{"formula": "K₂ZnSiO₄", "sg": "Pca2₁, No. 29", "xc": "r²SCAN", "occupation n_3p per K atom": 6.0, "centre of gravity of the occupied K 3p states with respect to the top of the valence band [eV]": -12.07, "occupation n_3d per Zn atom": 9.9, "centre of gravity of the occupied Zn 3d states with respect to the top of the valence band [eV]": -3.95, "occupation n_3p per Si atom": 0.9, "centre of gravity of the occupied Si 3p states with respect to the top of the valence band [eV]": -3.53}
{"formula": "Cu3P", "sg": "Cmcm", "xc": "r2SCAN+rVV10", "volume [Å^3/atom]": 12.4, "experiment": "Cu3P (P63cm): volume 12.61 Å³/atom (diffraction)"}
{"formula": "alpha-Al2O3", "sg": "R-3c", "case": "C on O's site next to interstitial Cu", "xc": "HSE", "remark": "C_O–Cu_i(+8) may not be converged; C_O–Cu_i(+7) may not be converged; the host may rearrange around C_O–Cu_i(+7); a level of C_O–Cu_i may be missing", "(+8/+7) level relative to the valence band maximum [eV]": 0.20, "(+8/+7) level's depth below the conduction band minimum [eV]": 7.91}
{"formula": "L21 Fe₂VGa", "xc": "r²SCAN", "net magnetization [μ_B/atom]": 0.00}
{"formula": "Cs₂NaVCl₆", "sg": "Fm3̄m, No. 225", "xc": "r2SCAN+U+rVV10", "largest phonon frequency in the Brillouin zone [1/cm]": 345, "highest LO phonon frequency at Γ [1/cm]": 344, "average phonon wavenumber [1/cm]": 145, "Debye temperature from the mean phonon frequency [K]": 277, "widest phononic band gap [1/cm]": 30, "zero-point energy [meV atom⁻¹]": 26.9}
{"formula": "titanium deposited on InGaAs₂(001)", "xc": "r2SCAN with HSE06 band edges", "remark": "this method failed a lab check: a barrier's change between two contacts on one III–V crystal; this method failed a lab check: a barrier's change between two nitrides or other such compounds on Si or Ge", "electron barrier height [eV]": -0.191, "hole barrier height [eV]": 0.710}
{"formula": "Cs3La3S3Te2Se", "sg": "Cm", "xc": "HSE", "computed direct gap E_g,dir [eV]": 2.870, "orientationally averaged effective hole mass (harmonic average) [m_0]": 0.680}
{"formula": "Ca₃Ag₄In₇", "sg": "C2/m, No. 12", "xc": "r²SCAN", "average Bader charge of Ca [e]": 1.41, "average Bader charge of Ag [e]": -0.79, "average Bader charge of In [e]": -0.15}
{"formula": "monoclinic Cu₂SiS₃", "case": "valence-band holes", "xc": "HSE06 + spin-orbit coupling", "thermoelectric power at 900 K and a carrier density of 1e+18 cm⁻³ [μV K⁻¹]": 688, "thermoelectric power at 900 K and a carrier density of 1e+19 cm⁻³ [μV K⁻¹]": 490, "thermoelectric power at 900 K and a carrier density of 1e+20 cm⁻³ [μV K⁻¹]": 300, "thermoelectric power at 900 K and a carrier density of 1e+21 cm⁻³ [μV K⁻¹]": 153}
{"formula": "Cs₄Ca₃F₁₀", "sg": "I4/mmm, No. 139", "xc": "r²SCAN", "ΔE_hull [meV atom⁻¹]": 0.0, "E_coh [eV/atom]": 4.68, "ρ_calc [g/cm^3]": 4.18}
{"formula": "Ba₃Pd₇Cu₂", "sg": "R3̄m, No. 166", "xc": "r²SCAN", "Cu-site V_zz [×10²¹ V/m²]": -5.27, "η of the EFG at Cu": 0.00, "modulus of the copper nuclear quadrupole coupling e²Qq/h [MHz]": 28.0, "highest ν_NQR(Cu) [MHz]": 14.0}
{"formula": "CdSe", "sg": "R3m, No. 160", "xc": "r2SCAN + spin-orbit coupling", "remark": "The undoped crystal's own electrons and holes change the coefficient by 10 μV/K or more up to 10¹⁸ per cm³ at 900 K, and the second set's often at heavier doping and lower temperature too. Those values hang on the gap, and on giving electrons and holes the same relaxation time. r2SCAN usually makes a gap too narrow. HSE06 gives these bands a gap of 1.44 eV", "relaxation-time-normalized electrical conductivity of the undoped crystal parallel to the a axis at 600 K [×10¹⁸ per Ω m s]": 0.00023, "relaxation-time-normalized electrical conductivity of the undoped crystal parallel to the a axis at 900 K [×10¹⁸ per Ω m s]": 0.011, "ratio of c-axis electrical conductivity to relaxation time at 600 K without doping [×10¹⁸ per Ω m s]": 0.00024, "ratio of c-axis electrical conductivity to relaxation time at 900 K without doping [×10¹⁸ per Ω m s]": 0.011}
{"formula": "ZrPt₂Cu", "sg": "I4/mmm, No. 139", "case": "lattice fixed to that of TiPt₂Cu", "xc": "rSCAN", "computed band gap E_g [eV]": 0.00}
{"formula": "LiAcFeH₆", "sg": "P3m1, No. 156", "xc": "PET-OMat-S (machine-learned potential)", "bulk modulus K [GPa]": 61}
{"formula": "amorphous GeO2", "case": "interstitial K, mean over sites, Fermi level at the valence band's top, against bcc K", "xc": "r²SCAN", "remark": "the same calculation in HSE06 failed its lab check; a learned potential made the glass", "defect formation energy E_f in the +1 charge state [eV]": -5.83}
{"formula": "HfRu₆Sn", "sg": "P4/mmm, No. 123", "xc": "PET-OMat-S (machine-learned potential)", "enthalpy of formation [eV/atom]": 0.04}
{"formula": "gamma-TiCu", "case": "under +1.5% shear between [100] and [001]", "xc": "EAM (force field)", "wavenumber of the lowest-lying optical phonon at the Brillouin zone centre (negative if imaginary) [1/cm]": 166.5}
{"formula": "hexagonal GdInO₃", "xc": "r²SCAN", "remark": "the magnetic order is undecided", "net magnetization [μ_B/atom]": 0.47}
{"formula": "La₂GaSn", "sg": "P2₁/m, No. 11", "xc": "r²SCAN", "occupation n_5d per La atom": 2.1, "normalized first moment of the occupied La 5d projected density of states about E_F [eV]": -1.53, "occupation n_4f per La atom": 0.1, "normalized first moment of the occupied La 4f projected density of states about E_F [eV]": -1.21, "occupation n_4s per Ga atom": 1.2, "normalized first moment of the occupied Ga 4s projected density of states about E_F [eV]": -5.91}
{"formula": "Co3FeN4", "sg": "I-42m", "xc": "r²SCAN", "net magnetization [μ_B/atom]": 0.16}
{"formula": "CaCuBN", "sg": "P4/nmm, No. 129", "case": "V_Cu× defect, 32 atoms per supercell", "xc": "HSE", "D(E) averaged from about 0.4 eV below to about 0.4 eV above E_F [states/eV per atom]": 0.233}
{"formula": "BaI₄", "sg": "P1̄, No. 2", "xc": "r²SCAN", "computed direct gap E_g,dir [eV]": 1.906}
{"formula": "Y₃Ag₃Ga₈", "sg": "Immm, No. 71", "xc": "r²SCAN", "plasma frequency ω_p [eV]": 2.99, "root-mean-square Fermi velocity [×10⁵ m/s]": 5.67, "ρ_0 × λ [×10⁻¹⁶ Ω m²]": 33.5, "minimum plasma energy ħω_p [eV]": 2.29, "largest principal plasma frequency [eV]": 3.36, "electrical resistivity times electron mean free path (ρ·λ) for transport along the best axis [×10⁻¹⁶ Ω m²]": 28.3}
{"formula": "MgCd4Te5", "sg": "I-4m2", "xc": "r²SCAN", "remark": "signs depend on the cell's orientation", "nonlinear optical coefficient d31 [pm/V]": -48.8}